compound	symmetry	case	functional	result	lab value
cubic lithium fluoride (LiF)	No. 225	-0.5% biaxial strain in the (111) plane	SCAN	calculated energy gap 10.16 eV	unstrained LiF (rock salt, Fm-3m): band gap = 13.7 eV (mostly low-temperature values)
monoclinic Hg2RhTaO6	No. 12	-	r2SCAN meta-GGA	density ρ 10.91 g/cc; E_hull (compound itself excluded from the hull) 111 meV per atom; E_coh 4.54 eV/atom	-
triclinic MnWO3F3	No. 1	-	r2SCAN+U	modulus of rigidity 42 GPa; Young modulus 88 GPa	-
kotulskite (palladium monotelluride)	No. 194	-	DFT (PBEsol)	mean atomic volume 21.0 Å³/atom	volume = 21.17 Å³/atom (diffraction)
hexagonal cadmium(II) sulfide (CdS)	No. 194	(11-20) face, 7.6 Å film	r2SCAN+D3(BJ)	surface electron affinity 4.52 eV	CdS (P63mc): surface electron affinity = 4.5 eV
hexagonal NbMoCo6	No. 187	-	DFT (PBE)	ΔH_f -0.11 eV/atom	-
hexagonal MoSiC2	No. 186	-	DFT (PBEsol)	ΔH_f 0.28 eV/atom	-
Ta2Re3O15	R-3m	-	DFT (PBE)	mean atomic volume 14.1 Å³/atom	-
triclinic bismuth orthotantalate	-	-	HSE06 hybrid DFT	magnetic moment per atom 0.00 μB/atom	-
tetragonal cadmium mercury tetrathiocyanate (HgCd(SCN)4)	No. 82	-	HSE06, on the structure from r2SCAN, of the electrons alone, at long wavelengths	HSE06-calculated refractive-index anisotropy Δn 0.195; HSE06 refractive index 1.818	refractive index = 1.7489 (single crystal, at 656.3 nm, along c, 293 K)
rhombohedral Ca3CoFe8O16	No. 160	-	r2SCAN meta-GGA	density ρ 4.46 g/cc; E_hull (compound itself excluded from the hull) 102 meV per atom; E_coh 5.25 eV/atom	-
rhombohedral Ti3B2N2	No. 166	-	DFT (PBE)	ΔH_f -1.41 eV/atom	-
ordered inverse spinel magnesium orthostannate	No. 91	-	HSE06 hybrid DFT	calculated energy gap 4.81 eV	-
tetragonal Ti2CSb2	No. 139	-	r2SCAN+rVV10	mean atomic volume 21.8 Å³/atom	-
LiBeH3	C2/c	-	r2SCAN meta-GGA	density ρ 0.81 g/cc; E_hull (compound itself excluded from the hull) 13 meV per atom; E_coh 2.74 eV/atom	-
tetragonal MgBeCl4	No. 82	-	r2SCAN+rVV10	density ρ 2.07 g/cc; E_hull (compound itself excluded from the hull) 63 meV per atom; E_coh 3.73 eV/atom	-
monoclinic ordered MgBr0.5Cl1.5	No. 12	nanosheet, 2 layers	PBE+D3(BJ)	cleavage energy 0.20 J m-2	-
YPd3H	P63/mmc	-	DFT (PBEsol)	density ρ 9.61 g/cc; density of states at the Fermi energy 0.23 per eV per atom	-
cubic LiMg2Pt	No. 225	-	r2SCAN, from the optical spectrum	ω_p,intra 6.92 eV	-
tetragonal Mo6ReMn	No. 139	-	r2SCAN meta-GGA	magnetic moment per atom 0.28 μB/atom	-
rhombohedral KLaO2	No. 166	-	r2SCAN, averaged at 300 K	average effective mass of holes 3.15 m0	-
triclinic LiAg3Te2	No. 2	-	r2SCAN+rVV10	density ρ 7.27 g/cc; E_hull (compound itself excluded from the hull) 22 meV per atom; E_coh 3.02 eV/atom	-
TaNbMo2	P2/m	-	MACE-MPA-0 (machine-learned potential)	frequency of the lowest Γ-point optical mode (negative values denote imaginary frequencies) 138.5 1/cm	-
monoclinic MnSbF8	No. 4	-	r2SCAN+U+rVV10	ΔH_f -2.55 eV/atom	-